Simulation summary

CdS (cadmium sulfide) (#216) / r²SCAN (remark: a coarse k-mesh leaves it low) / electronic permittivity εel 5.4 [observed: electronic permittivity 5.27 (zincblende)]
6H-ZnS / r²SCAN / ion-clamped dielectric constant 5.42 / ionic part of the relative permittivity 3.07 / optical refractive index 2.33 / double refraction 0.008 / sub-gap reflectivity R 0.159 / electronic dipole polarizability 5.57 Å³ per formula unit [observed: ZnS (wurtzite, P63mc): size of the birefringence 0.004 (single crystal, at 1400 nm); ZnS (zincblende, F-43m): electronic permittivity 5.105 (polycrystal, CVD multispectral grade, high-frequency limit), refractive index 2.36 (single crystal, n0)]
Gd3Y13O24 (P1) / HSE / ion-clamped dielectric constant 3.59 / optical refractive index 1.89 / double refraction 0.001 / sub-gap reflectivity R 0.095 / electronic dipole polarizability 66.7 Å³ per formula unit
Nd2Zr3O9 (neodymium zirconium oxide) (#2) / r²SCAN / ion-clamped dielectric constant 4.67 / frequency of the lowest-lying optic mode at the zone centre 75 cm-1 / max. Gamma-point phonon frequency (incl. LO/TO splitting) 776 cm-1 / mean polar phonon frequency 145 cm-1
Al2Si4O10(O2) (#2) / r2SCAN and r2SCAN+rVV10 / ion-clamped dielectric constant 2.41 / ionic part of the relative permittivity 2.27 / optical refractive index 1.55 / double refraction 0.016 / sub-gap reflectivity R 0.047 / electronic dipole polarizability 16.4 Å³ per formula unit
Th2N2S (#164) / r²SCAN / ion-clamped dielectric constant 7.06 / ionic part of the relative permittivity 14.8 / optical refractive index 2.66 / double refraction 0.011 / sub-gap reflectivity R 0.205 / electronic dipole polarizability 15.5 Å³ per formula unit
Sn2(PO4)Cl (#40) / HSE / ion-clamped dielectric constant 3.95 / optical refractive index 1.99 / double refraction 0.088 / sub-gap reflectivity R 0.109 / electronic dipole polarizability 16.9 Å³ per formula unit
SrGa3Al9O19 (strontium gallium aluminum oxide) (#194) / r²SCAN / ion-clamped dielectric constant 3.28 / optical refractive index 1.81 / double refraction 0.011 / sub-gap reflectivity R 0.083 / electronic dipole polarizability 31.2 Å³ per formula unit / highest infrared-active longitudinal optical mode frequency 867 cm-1
Cs2KCo(CN)6 (#14) / HSE / ion-clamped dielectric constant 2.30 / optical refractive index 1.52 / double refraction 0.012 / sub-gap reflectivity R 0.042 / electronic dipole polarizability 24.8 Å³ per formula unit
Ba2Ta2O7 (C2/m) / HSE / ion-clamped dielectric constant 2.88 / optical refractive index 1.70 / double refraction 0.023 / sub-gap reflectivity R 0.067 / electronic dipole polarizability 20.7 Å³ per formula unit
CsMn4Cl9 (cesium manganese chloride) (#88) / r2SCAN+U+rVV10 and HSE06 / ion-clamped dielectric constant 3.07 / ionic part of the relative permittivity 4.60 / optical refractive index 1.75 / double refraction 0.006 / sub-gap reflectivity R 0.075 / electronic dipole polarizability 33.7 Å³ per formula unit
GaSe2 (gallium selenide) (#2) / r²SCAN / ion-clamped dielectric constant 6.67
NaTiO(AsO4) (P21/c) / HSE / ion-clamped dielectric constant 3.58 / optical refractive index 1.89 / double refraction 0.178 / sub-gap reflectivity R 0.095 / electronic dipole polarizability 10.6 Å³ per formula unit
Sn5(PO4)6 (#148) / HSE / ion-clamped dielectric constant 2.84 / optical refractive index 1.68 / double refraction 0.029 / sub-gap reflectivity R 0.065 / electronic dipole polarizability 42.5 Å³ per formula unit
C8H10K2N2Zn (#15) / HSE / ion-clamped dielectric constant 2.39 / optical refractive index 1.55 / double refraction 0.013 / sub-gap reflectivity R 0.046 / electronic dipole polarizability 22.7 Å³ per formula unit
SnO2 (tin oxide) (#60) / r²SCAN / ion-clamped dielectric constant 4.15 / ionic part of the relative permittivity 7.13 / optical refractive index 2.04 / double refraction 0.059 / sub-gap reflectivity R 0.117 / electronic dipole polarizability 4.41 Å³ per formula unit [observed: SnO2 (P42/mnm): electronic permittivity 4.05 (average over crystal directions); SnO2 (cassiterite (rutile), P42/mnm): size of the birefringence 0.097 (at 589 nm); SnO2 (tetragonal, P42/mnm): refractive index 1.996 (at 589 nm)]